molybdenum [Im$\bar{3}$m], under biaxial strain of +1.6% in the (001) plane by PW91 => in-plane ρλ product 6.239 10⁻¹⁶ Ω m², c-axis resistivity–mean free path product 6.058 10⁻¹⁶ Ω m², ΔE vs. the undeformed cell 12.35 meV per atom, mean in-plane stress (negative in compression) 7.651 GPa
Ga$_{3}$AsSb$_{2}$ [Imm2], point defect Ge$_{\mathrm{Ga}}$ (next to 2 As and 2 Sb), substituted fraction x = 1/15 by SevenNet-l3i5 (machine-learned potential) => substitutional energy 0.8 eV
GaCu$_{2}$Ho$_{2}$Si [P3m1] by DFT-r2SCAN => ρ(300 K) 48 μΩ·cm
ordered Mg$_{0.5}$Hg$_{0.5}$S [P$\bar{4}$m2] by DFT-PBE => calculated energy band gap 1.1 eV
TcOF2 [Cc] by DFT-HSE06 => calculated min. direct gap 2.50 eV
ZrGe$_{2}$O$_{6}$ [R3] by DFT-r2SCAN => D$_{calc}$ 5.41 g cm⁻³, formation energy with respect to competing phases 127 meV per atom, E$_{coh}$ 5.73 eV/atom
BiSbS$_{3}$ [C2/m], isolated sheet, layer count 2 by PBE+D3(BJ) => energy of cleavage 0.3 J/m²
Cs2FeVBr6 [Fm-3m] by r2SCAN+U => calculated min. direct gap 2.14 eV
K2Mn2SbP [P4mm] by r2SCAN, averaged at 300 K => mean hole effective mass m$_{h}$* 0.65 m_0
wurtzite zinc(II) selenide, under 2 GPa by HSE06@PBE => calculated lowest direct bandgap 2.569 eV; vs observed: ZnSe (wurtzite, P63mc) at ambient pressure: band gap = 2.8 eV
shandite Sn$_{2}$Ni$_{3}$S$_{2}$, under 5 GPa by DFT-r2SCAN => density of states within about 0.2 eV of the Fermi energy 0.414 states/eV per atom
Bi$_{4}$Li$_{2}$K$_{3}$ [I4/mmm] by r2SCAN+rVV10 => smallest eigenvalue of the plasma frequency tensor 0.34 eV, flat-surface solar absorptance 31 %, Q$_{LSP}$ (−ε′/ε″) at 555 nm 6.52, optical reflectivity at a wavelength of 555 nm 71 %, difference in reflectivity between polarization directions at a wavelength of 555 nm 73 points
Cu$_{2}$LiSi [Fm$\bar{3}$m] by PET-OMAD-S (machine-learned potential) => bulk modulus B 108 GPa
Ag$_{4}$Mg$_{4}$Sb$_{3}$As [P$\bar{4}$3m] by DFT (LDA) => density of states within about 0.4 eV of the Fermi energy 0.147 states/eV per atom, enthalpy of mixing ΔH$_{mix}$ from the F$\bar{4}$3m end members MgAgSb and MgAgAs 8.228 meV per atom
Tl$_{2}$PdSr [Cmcm] by DFT-r2SCAN => bulk modulus B 48 GPa
Bi$_{2}$MnLi$_{3}$ [I$\bar{4}$2d] by r2SCAN+rVV10 => net spin moment 0.7 Bohr magnetons per atom
antifluorite potassium telluride by DFT-PBEsol (remark: without LO-TO splitting) => highest optical phonon frequency at Γ 112 cm⁻¹
CoAgF$_{3}$ [R$\bar{3}$c], start: r²SCAN by G₀W₀@r2SCAN => fundamental gap from single-shot GW on top of r²SCAN 3.26 eV, smallest direct QP gap between same-spin bands from single-shot GW on r2SCAN 3.29 eV, exchange splitting of the conduction band minimum from G0W0 on top of r2SCAN 0.00 eV, valence band edge spin splitting (G0W0 on r2SCAN) 0.00 eV
Zr4O2N3F3 [P1] by r2SCAN+D4 => volume per atom 12 Å^3/atom
Hf2ZrC2N [P-3m1], on the lattice of Hf2TaC2N by DFT-PBEsol => calculated energy band gap 0.0 eV
PbSbF5 [Pbcm] by DFT-r2SCAN => net spin moment 0.0 Bohr magnetons per atom
MnCdCl$_{4}$ [P2/m], isolated sheet, layer count 2 by rev-vdW-DF2 => energy of cleavage 0.2 J/m²
Zr$_{2}$BP [R$\bar{3}$m] by DFT-r2SCAN => D$_{calc}$ 5.62 g cm⁻³, formation energy with respect to competing phases 135 meV per atom, E$_{coh}$ 6.37 eV/atom, density of states at the Fermi level 0.17 per eV per atom
HMnO$_{2}$ [Pnma] by DFT-PBE (remark: doubtful) => largest atomic spin magnetic moment 2.934 μ_B
dicalcium nitride [R$\bar{3}$m], under biaxial strain of +1.5% in the (0001) plane by DFT-PBEsol => volume per atom 24 Å^3/atom; vs observed: unstrained Ca2N (R-3m): volume = 24.02 Å³/atom (298 K, diffraction)
rock-salt NaF [Fm-3m], at 3 GPa by DFT-PBEsol (remark: without LO-TO splitting) => highest optical phonon frequency at Γ 278 cm⁻¹; vs observed: NaF (Fm-3m) at ambient pressure: highest zone-centre phonon = 250.5 cm⁻¹
Pd$_{2}$Ba$_{3}$ [R3m] by PBEsol with the coupling to phonons => electronic heat capacity coefficient γ$_{el}$ 4.65 mJ/(mol K²)
N$_{2}$S$_{3}$O [P2$_{1}$] by r2SCAN+D4 => D$_{calc}$ 2.03 g cm⁻³, formation energy with respect to competing phases 400 meV per atom
CuAgLi$_{2}$Te$_{4}$ [Pnma], spin-restricted by r2SCAN+rVV10 => D$_{calc}$ 5.84 g cm⁻³, E$_{coh}$ 2.98 eV/atom
delafossite cuprous aluminate [R$\bar{3}$m], under 4 GPa by vdW-DF => calculated lowest direct bandgap 2.858 eV
MnMoO$_{4}$·H$_{2}$O [C2/c] by r2SCAN+U+rVV10 => heat of formation -1.7 eV/atom
Rb2Sn4O7 [P-3] by DFT-r2SCAN => D$_{calc}$ 4.48 g cm⁻³